First-principles data

We ran r²SCAN on ZrAgSi (P$\bar{6}$m2, No. 187) and found that its shortest Ag–Si bond length is 2.50 Å and its shortest Zr–Ag bond length is 2.98 Å.
We ran HSE on a defect pair of Ga at the Mg position and F at the O position in magnesium oxide (MgO) and found that its complex binding energy for F$_{O}^{•}$ + Ga$_{Mg}^{•}$ ⇌ (F$_{O}$-Ga$_{Mg}$)$^{••}$ (energy released on pairing) is -0.58 eV and its complex binding energy for F$_{O}^{•}$ + Ga$_{Mg}$′ ⇌ (F$_{O}$-Ga$_{Mg}$)$^{×}$ (energy released on pairing) is 1.40 eV.
When Ba$_2$In$_2$Bi$_5$ (P4/mmm, No. 123) is calculated with r2SCAN+rVV10, the occupied Bi 6s band centre relative to E$_F$ is -10.69 eV, the electron occupation of the 6p subshell per bismuth atom is 3.4 and the occupied Bi 6p band centre relative to E$_F$ is -2.33 eV.
We ran r2SCAN+rVV10 on C$_{26}$H$_{20}$Eu$_2$N$_4$O$_{18}$ (P$\bar{1}$, No. 2) and found that its electron occupation of the 4f subshell per europium atom is 6.2, its VBM-referenced center of mass of the occupied Eu 4f partial DOS is -0.78 eV, its electron occupation of the 2p subshell per carbon atom is 2.6, its VBM-referenced center of mass of the occupied C 2p partial DOS is -5.22 eV, its electron occupation of the 2p subshell per oxygen atom is 4.7 and its VBM-referenced center of mass of the occupied O 2p partial DOS is -2.91 eV.
When Rb$_4$Mg$_3$H$_{10}$ (Cmce, No. 64) is calculated with r²SCAN, the Pugh's ductility index (B/G) is 1.38, the longitudinal sound velocity is 4.20 km s⁻¹, the speed of sound (transverse waves) is 2.55 km s⁻¹, the average elastic wave velocity v$_m$ is 2.82 km s⁻¹, the θ$_D$ is 329 K and the minimum phonon thermal conductivity is 0.79 W/m-K.
When holes in Nb$_2$NiSe$_2$S$_4$ (C2/m, No. 12) is calculated with r2SCAN + spin-orbit coupling (remark: The undoped crystal's own electrons and holes change the coefficient by 10 μV/K or more up to 10²¹ per cm³ at 300 K, up to 10²¹ at 600 K and up to 10²¹ at 900 K, and the second set's often at heavier doping and lower temperature too. Those values, of which some even have their sign reversed, hang on the overlap, and on giving electrons and holes the same relaxation time. r2SCAN can close a real gap. HSE06 gives these bands no gap), the thermoelectric power at room temperature and a carrier density of 1e+18 cm⁻³ is -5 μV/K, the thermoelectric power at room temperature and a carrier density of 1e+19 cm⁻³ is -5 μV/K, the thermoelectric power at room temperature and a carrier density of 1e+20 cm⁻³ is -6 μV/K and the thermoelectric power at room temperature and a carrier density of 1e+21 cm⁻³ is -23 μV/K.
When potassium pyrosulfate (K$_2$S$_2$O$_7$) (C2/c, No. 15) is calculated with r²SCAN, the formation energy from the elements is -1.8 eV atom⁻¹. When K2S2O7 (C2/c) is measured, the formation enthalpy is -1986.6 kJ/mol (298 K).
We ran r²SCAN on IrPdPt (P3m1) and found that its theoretical band gap is 0.0 eV.
We ran r2SCAN+rVV10 on BaB$_2$O$_4$(11$\bar{2}$0) [R3c] covered by HoAs(100) [Fm$\bar{3}$m] and found that its smallest cross-interface atomic separation is 2.16 Å and its interface dipole Δ is 2.05 eV.
We ran r²SCAN on Pd$_5$PtAg$_4$ (P4/mmm, No. 123) and found that its average net Bader charge per Pd atom is -0.08 e, its average net Bader charge per Pt atom is -0.12 e and its average net Bader charge per Ag atom is 0.13 e.
When indium bismuthide (InBi) (P4/nmm, No. 129) is calculated with HSEsol, the lowest optical phonon frequency at Γ (imaginary shown as negative) is 42.71 1/cm.
When Ca$_5$MgZn$_4$ (P4/mmm, No. 123) is calculated with r²SCAN, the ρλ product along the least favorable axis is 13.5 ×10⁻¹⁶ Ω m².
We ran r2SCAN + spin-orbit coupling on C$_{14}$H$_{11}$NO (P2$_1$, No. 4) and found that its valence-band spin splitting is 0.00 meV and its conduction-electron spin splitting is 0.00 meV.
When BNbO4 (I-4) is calculated with r²SCAN, the V/N is 18 A^3/atom. In experiments on BNbO4 (I41/amd), the volume is 8.81 Å³/atom (diffraction).
We ran r²SCAN on ReFe$_{15}$ (Pm$\bar{3}$m, No. 221) and found that its largest atomic magnetic moment is 2.81 μ_B, its magnetization is 2.25 T, its magnitude of the spin polarization at the Fermi level is 20 % and its E(lowest non-FM order) − E(FM) is 119 meV per magnetic atom.
When CoSi2 on AlAs(001) is calculated with r²SCAN, the interface energy is 1.64 J m⁻².
We ran r²SCAN on Mg$_2$AgAl (Pmmm, No. 47) and found that its Ag 4d partial density of states at the Fermi level per eV per Ag atom is 0.034 and its Al 3p partial density of states at the Fermi level per eV per Al atom is 0.45.
When LiAg2AsBr6 (R3) is calculated with r2SCAN+rVV10 shifted to the HSE06 gap, the energy at which direct absorption first reaches 1 per micrometre is 3.22 eV, the theoretical blueshift of the absorption onset from the bandgap is 0.20 eV, the energy at which direct absorption first reaches 10 per micrometre is 3.53 eV, the direct optical absorption coefficient α at λ = 589 nm is 0.00 per μm and the maximum theoretical PV efficiency for a 0.5-micrometer-thick absorber (direct absorption only) is 2.6 %.
We ran HSE06 + spin-orbit coupling on NbIrSi (Pnma, No. 62) and found that its thermoelectric power of the undoped crystal parallel to the a axis at room temperature is -3 μV/K, its thermoelectric power of the undoped crystal parallel to the a axis at 600 K is -4 μV/K, its thermoelectric power of the undoped crystal parallel to the a axis at 900 K is -2 μV/K, its thermoelectric power of the undoped crystal parallel to the b axis at room temperature is -5 μV/K, its thermoelectric power of the undoped crystal parallel to the b axis at 600 K is -12 μV/K and its thermoelectric power of the undoped crystal parallel to the b axis at 900 K is -14 μV/K.
When Eu2CdP2 (Cmc21) is calculated with r2SCAN+rVV10, the D(E$_F$) is 0.12 per eV per atom.
When Hf2ZrS3Se3 (P31m) is calculated with HSE06+D3(BJ), the theoretical largest energy gap near the Fermi level is 1.388 eV and the theoretical energy gap between occupied and unoccupied states is 1.388 eV.
When Cs$_2$Mg$_2$PAs (P4mm, No. 99) is calculated with r²SCAN, the lowest optical phonon frequency at Γ (imaginary shown as negative) is 58.43 1/cm, the κ$_l$,avg (300 K) is 2.276 W/m-K, the lattice thermal conductivity perpendicular to the c axis at room temperature is 2.985 W/m-K, the κ$_{ph}$ ∥ c at room temperature is 0.856 W/m-K and the isotropic average of the lattice thermal conductivity tensor at room temperature in the absence of isotopic disorder is 2.300 W/m-K.
We ran PET-OMat-S (machine-learned potential) on Ag$_3$TeSe$_3$Br (R3m, No. 160) and found that its formation energy from the elements is -0.2 eV atom⁻¹.
When In2Te5(II) (C2/c) is calculated with r2SCAN+rVV10, the 11 component of the elastic stiffness tensor in Voigt notation is 32.2 GPa, the 12 component of the elastic stiffness tensor in Voigt notation is 14.0 GPa, the 13 component of the elastic stiffness tensor in Voigt notation is 9.4 GPa, the 22 component of the elastic stiffness tensor in Voigt notation is 48.2 GPa, the 23 component of the elastic stiffness tensor in Voigt notation is 11.3 GPa and the 33 component of the elastic stiffness tensor in Voigt notation is 27.5 GPa.
When HfNiPt (P4/nmm) is calculated with r²SCAN, the real permittivity ε′ at 633 nm is 1.3 and the ε$_2$ at 633 nm is 38.
We ran r²SCAN on La$_2$Pt$_4$CuAl$_3$ (P$\bar{4}$m2, No. 115) and found that its ρλ product along the least favorable axis is 36.3 ×10⁻¹⁶ Ω m².
We ran r2SCAN+rVV10 on InSnNb$_2$S$_4$ (P$\bar{3}$m1, No. 164) and found that its mass density is 5.48 g/cm³, its signed distance to the hull of all other phases (positive above) is 45 meV per atom, its atomisation energy per atom is 4.99 eV atom⁻¹ and its electronic DOS g(E$_F$) is 0.43 per eV per atom.
We ran r²SCAN on Ti$_6$MoAl$_3$ (P2$_1$/m, No. 11) and found that its largest sphere-integrated spin magnetic moment is 1.03 μ_B.
We ran DFT-LDA on neptunium monosulfide (NpS) (Fm$\bar{3}$m, No. 225) (+0.8% biaxial strain in the (001) plane) and found that its electronic DOS in a window of about ±0.2 eV centered on the Fermi energy is 3.272 states/eV per atom, its average Fermi velocity is 1.028 10⁵ m/s, its spin polarization near E$_F$ is 79.42 % and its largest single-site spin moment (m$_{max}$) is 3.325 μ_B. When unstrained NpS (Fm-3m) is measured, the ordered moment is 0.7 μB (for Np).
We ran r2SCAN+U on Rb$_2$FeSbF$_6$ (I4/mmm, No. 139) and found that its electron DOS effective mass is 13 m0, its 300 K effective density of conduction-band states N$_C$ is 1.2e+21 cm^-3, its gap to the next-higher conduction band in the same spin channel is 1.16 eV, its hole effective mass is 4.5 m0, its hole DOS mass m$_{dh}$ is 5.9 m0 and its effective valence band density of states (300 K) is 3.6e+20 cm^-3.
We ran r2SCAN+rVV10 on C9H12O3S (P21) and found that its effective hole mass parallel to b is 5.4 m0 and its effective mass of holes in the c direction is 43 m0.
We ran r2SCAN shifted to the HSE06 gap on Y$_3$AlS$_6$ (Cmc2$_1$, No. 36) and found that its RI (long-wavelength limit) is 2.36, its optical permittivity ε$_{opt}$ is 5.58, its refractive index at 589 nm is 2.48, its Δn (long-wavelength limit) is 0.045, its birefringence at 589 nm is 0.056 and its Abbe coefficient is 16.